Calculated properties

Compound & Space group & System & Method & Remark & Result & experimental value \\
\hline
4H-metallic silver & #194 & -4.5% isotropic strain within the (0001) plane & r2SCAN & doubtful & energy difference ΔE with respect to the unstrained lattice 53.22 meV/atom & - \\
Nb2Mn3Fe & #194 & - & r2SCAN & - & largest atom-resolved magnetic moment 2.44 μB; magnetization 0.00 T; modulus of the electron spin polarization P(EF) 0.0 %; E(lowest non-FM order) − E(FM) -78.8 meV per magnetic atom & - \\
Li2AuN3 & #166 & - & PET-MAD, harmonic (on a structure that the potential relaxed and DFT didn't) & - & lowest Γ-point optical phonon frequency from a machine-learned potential (negative if imaginary) 19 cm^-1; highest Γ-point phonon frequency without LO-TO splitting (machine-learning potential) 1986 cm^-1; lowest phonon frequency at cell-doubling wavevectors from a machine-learning potential (negative if imaginary) 11 cm^-1; most negative phonon frequency (MLIP, 0 if no imaginary modes) 0 cm^-1; MLIP maximum phonon frequency 1986 cm^-1; first moment of the normalised phonon DOS from a machine-learned potential 401 cm^-1 & - \\
Sr2FeRuO6 & C2/m & - & r2SCAN & - & D_calc 5.91 g/cm³; formation energy with respect to competing phases -43 meV/atom & - \\
LiCu2CoO4 & #10 & - & r²SCAN+U & - & volume 8.9 Å^3/atom & - \\
Eu3(BO3)2 & #166 & - & r2SCAN & - & largest atom-resolved magnetic moment 6.79 μB; magnetization 1.62 T; modulus of the electron spin polarization P(EF) 93 %; E(lowest non-FM order) − E(FM) 11 meV per magnetic atom & - \\
cesium tetrafluoridobromate(III) & #71 & - & the Bethe-Salpeter equation (on r²SCAN's bands) & - & first bright exciton's total oscillator strength 0.21 per nm³; ΔEST 807.7 meV; first bright exciton's oscillator strength in its most strongly absorbed polarisation 0.6 per nm³; Eb^BSE (lowest singlet exciton) 3.411 eV; energy of the first bright exciton relative to the lowest singlet exciton 2205 meV & - \\
c-boron monoarsenide & - & - & r²SCAN+rVV10 & - & calculated minimum direct energy gap 3.43 eV & smallest direct gap = 4.12 eV (zinc blende, 300 K, spectroscopic ellipsometry) \\
ThUCu2Ga6 & P4mm & - & PBE & - & D_calc 9.10 g/cm³; formation energy with respect to competing phases 33 meV/atom; cohesive energy 3.85 eV/atom; Fermi-level density of states 0.86 per eV per atom & - \\
B3O3S & #2 & - & r²SCAN+rVV10 & - & D_calc 2.26 g/cm³; formation energy with respect to competing phases 59 meV/atom; cohesive energy 6.29 eV/atom & - \\
Sc(IO3)3 & R-3 & - & r²SCAN+rVV10 & - & D_calc 4.99 g/cm³; formation energy with respect to competing phases -79 meV/atom; cohesive energy 3.70 eV/atom & - \\
Ba2Fe2OS2F2 & #139 & - & r2SCAN & - & enthalpy of formation -2.36 eV/atom & - \\
Cs3Ag3Sb2 & #166 & - & r²SCAN+rVV10 & - & calculated minimum direct energy gap 1.67 eV & - \\
IrBeGe & #62 & - & r2SCAN & - & D_calc 11.78 g/cm³; cohesive energy 5.30 eV/atom; Fermi-level density of states 0.21 per eV per atom & - \\
K2MnSiSe4 & #121 & - & r2SCAN & - & volume 26.6 Å^3/atom & - \\
RbLiMn2P2 & #99 & - & a study of an altermagnet's splitting in HSE06 (with r²SCAN+rVV10's k-mesh correction) & from a coarse k-mesh & mean altermagnetic spin-splitting energy calculated with the HSE06 hybrid functional 0.097 eV & - \\
WAlN2 & #156 & - & PET-OMAD-S (machine-learned potential) & - & second-order elastic constant C44 73.91 GPa; Poisson's ratio (Voigt–Reuss–Hill average) 0.335; longitudinal wave velocity of the polycrystalline aggregate 6.471 km s⁻¹; transverse wave speed cT in a polycrystalline solid 3.224 km s⁻¹; ΘD (elastic) 483.9 K & - \\
hcp hafnium metal & - & at p = 1.5 GPa & LDA & - & electronic density of states near the Fermi level (within about 0.2 eV) 0.803 states/eV per atom; average Fermi velocity 3.408 10⁵ m/s & - \\
Mg3NF3 & Pm-3m & +2.4% biaxial strain in the (111) plane & PBEsol & - & cell parameter a 4.262 Å; D_calc 3.089 g/cm³; average nearest-neighbour interatomic distance 2.131 Å; min. Mg–1NN distance 2.131 Å; d_max from Mg to its first coordination shell 2.131 Å; strain component in the direction normal to (111) -1.135 % & unstrained Mg3NF3 (cubic, Pm-3m): a = 4.216 Å (powder X-ray diffraction), density = 3.18 g/cm³ (X-ray density, powder X-ray diffraction) \\
Pb2ThTiO6 & P4mm & - & r²SCANh & - & calculated VBM–CBM gap 3.01 eV & - \\
ZrNi2Al & #225 & - & PET-OMAD-S (machine-learned potential) & - & VRH shear modulus G 36.93 GPa; polycrystalline Young's modulus (Hill) 102.5 GPa; second-order elastic constant C11 203.0 GPa; second-order elastic constant C12 125.8 GPa; second-order elastic constant C44 35.84 GPa; Poisson's ratio (Voigt–Reuss–Hill average) 0.387 & - \\
HfTi3N2 & Amm2 & - & r2SCAN & - & bulk modulus B 211 GPa & - \\
CePt4In & #216 & - & r2SCAN & - & D_calc 15.53 g/cm³; cohesive energy 5.72 eV/atom & - \\
YFe2B2 & #139 & treated as non-magnetic & r2SCAN & - & enthalpy of formation -0.27 eV/atom & - \\